First-principles data

Task: estimate the r2SCAN+rVV10 result for tetragonal CdCs₄Te₃ (No. 136).
Answer: volume 47.6 Å³ per atom

Task: estimate the HSE06 result for tetragonal Lu₂SrS₂H₄ (No. 139) ([100] axis strained uniaxially by -0.5%).
Answer: volume 14.6 Å³ per atom

Q: What does SCAN+rVV10 give for Ir4Sb4Se3S (R3)?
A: The volume is 19.2 Å³ per atom.

Q: What does r2SCAN give for tetragonal AuNb₂Hf₂ (No. 139)?
A: The volume is 19.1 Å³ per atom.

Task: estimate the HISS result for rhombohedral IrTi₃Zr₂ (No. 166).
Answer: volume 18.2 Å³ per atom

Q: What does r2SCAN give for cubic PtCs₂H₆ (No. 225)?
A: The volume is 20.1 Å³ per atom.

Q: What does HSE06 give for tetragonal GaZrGe₂ (No. 139)?
A: The volume is 17.7 Å³ per atom.

Q: What does r2SCAN give for cubic TiRh₂Ge (No. 225)?
A: The volume is 14.2 Å³ per atom.

Q: What does r2SCAN give for orthorhombic Ni₄Si (No. 65)?
A: The volume is 11.5 Å³ per atom.

Task: estimate the r2SCAN+D3(BJ) result for rhombohedral Hg₅S₂Se₂Te (No. 160).
Answer: volume 28.8 Å³ per atom

Task: estimate the r2SCAN result for CsCl-type InPd.
Answer: volume 17.4 Å³ per atom

Q: What does HSE06 give for orthorhombic GaZr (No. 63)?
A: The volume is 19.2 Å³ per atom.
When GaZr (I41/amd) is measured, the volume is 19.20 Å³/atom (diffraction).